Computed values

Formula, Space group, Functional, Result, experiment
Ta2VSe2S4, "R3m, no. 160", GGA-PBEsol, Drude plasma energy ħω_p in the majority-spin channel 1.8 eV; majority-spin DOS at E_F 0.33 per eV per atom; λ (majority spin) 1.22; transport EPC parameter in the majority spin channel 1.36; ω_p for minority-spin electrons 1.7 eV; minority-spin density of states at the Fermi level 0.28 per eV per atom, -
Ti2S, "Pnnm, no. 58", GGA-PBEsol, intraband plasma frequency Ω_p 2.2 eV; r.m.s. band velocity at the Fermi level 0.20 ×10⁶ m/s; D(E_F) including both spins 0.65 per eV per atom; λ_ep 0.35; electron-phonon coupling parameter for transport 0.35; phonon energy at 50% of the integrated transport EPC strength λ_tr 27 meV, -
Cu3Si, "Imm2, no. 44", r²SCAN, intraband plasma frequency Ω_p 7.3 eV; r.m.s. band velocity at the Fermi level 1.00 ×10⁶ m/s; ω_log 19 meV; Allen–Dynes root-mean-square phonon frequency ω_2 24 meV; λ⟨ω²⟩ 170 meV²; phonon energy at which the cumulative electron-phonon coupling λ(ω) reaches half its total 20 meV, -
Ca3Ni6PdB2, "R-3m, no. 166", r²SCAN, "Drude plasma frequency in the a direction 2.1 eV; ħω_p,c 3.3 eV", -
PrRhGe3, "I4mm, no. 107", r²SCAN, "Drude plasma frequency in the a direction 4.2 eV; ħω_p,c 4.0 eV", -
Ta4NbW, "P4/mmm, no. 123", r²SCAN, intraband plasma frequency Ω_p 7.2 eV; r.m.s. band velocity at the Fermi level 0.58 ×10⁶ m/s; ω_log 13 meV; Allen–Dynes root-mean-square phonon frequency ω_2 16 meV; λ⟨ω²⟩ 190 meV²; phonon energy at which the cumulative electron-phonon coupling λ(ω) reaches half its total 14 meV, -
CoNi3Si8, Pm-3m, r²SCAN, intraband plasma frequency Ω_p 4.8 eV; r.m.s. band velocity at the Fermi level 0.91 ×10⁶ m/s; D(E_F) including both spins 0.13 per eV per atom; λ_ep 0.16; electron-phonon coupling parameter for transport 0.17; phonon energy at 50% of the integrated transport EPC strength λ_tr 31 meV, -
CaMg2Au, "Cmcm, no. 63", PBEsol with spin–orbit coupling, "Drude plasma frequency in the a direction 4.8 eV; ω_p (E ∥ b) 3.5 eV; ħω_p,c 4.1 eV", -
B2 FeRh, "Pm-3m, no. 221", GGA-PBEsol, Drude plasma energy ħω_p in the majority-spin channel 4.7 eV; majority-spin DOS at E_F 0.10 per eV per atom; λ (majority spin) 0.078; transport EPC parameter in the majority spin channel 0.069; ω_p for minority-spin electrons 3.5 eV; minority-spin density of states at the Fermi level 0.92 per eV per atom, -
V4GaC3, "P6_3/mmc, no. 194", r²SCAN, intraband plasma frequency Ω_p 2.6 eV; r.m.s. band velocity at the Fermi level 0.27 ×10⁶ m/s; ω_log 35 meV; Allen–Dynes root-mean-square phonon frequency ω_2 46 meV; λ⟨ω²⟩ 470 meV²; phonon energy at which the cumulative electron-phonon coupling λ(ω) reaches half its total 33 meV, -
Nb8Ge, "Fmmm, no. 69", r²SCAN, "Drude plasma frequency in the a direction 4.0 eV; ω_p (E ∥ b) 3.7 eV; ħω_p,c 2.8 eV", -
Ca4Pd4Si3, "C2/c, no. 15", GGA-PBEsol, intraband plasma frequency Ω_p 2.6 eV; r.m.s. band velocity at the Fermi level 0.35 ×10⁶ m/s; D(E_F) including both spins 0.41 per eV per atom; λ_ep 0.37; electron-phonon coupling parameter for transport 0.36; phonon energy at 50% of the integrated transport EPC strength λ_tr 14 meV, -
DyPdGa, "Pnma, no. 62", r²SCAN, "Drude plasma frequency in the a direction 4.2 eV; ω_p (E ∥ b) 4.2 eV; ħω_p,c 3.2 eV", -
CaPtSi, P213, r²SCAN, intraband plasma frequency Ω_p 2.9 eV; r.m.s. band velocity at the Fermi level 0.62 ×10⁶ m/s; D(E_F) including both spins 0.18 per eV per atom; λ_ep 0.20; electron-phonon coupling parameter for transport 0.20; phonon energy at 50% of the integrated transport EPC strength λ_tr 14 meV, -
LaAgSb2, P4/nmm, PBEsol with spin–orbit coupling, intraband plasma frequency Ω_p 4.0 eV; r.m.s. band velocity at the Fermi level 0.68 ×10⁶ m/s; ω_log 11 meV; Allen–Dynes root-mean-square phonon frequency ω_2 13 meV; λ⟨ω²⟩ 51 meV²; phonon energy at which the cumulative electron-phonon coupling λ(ω) reaches half its total 12 meV, "plasma energy = 5.01 eV (single crystal, in the basal plane, 295 K, reflectivity)"
Pt2In3, P-3m1, r²SCAN, "Drude plasma frequency in the a direction 5.9 eV; ħω_p,c 4.2 eV", -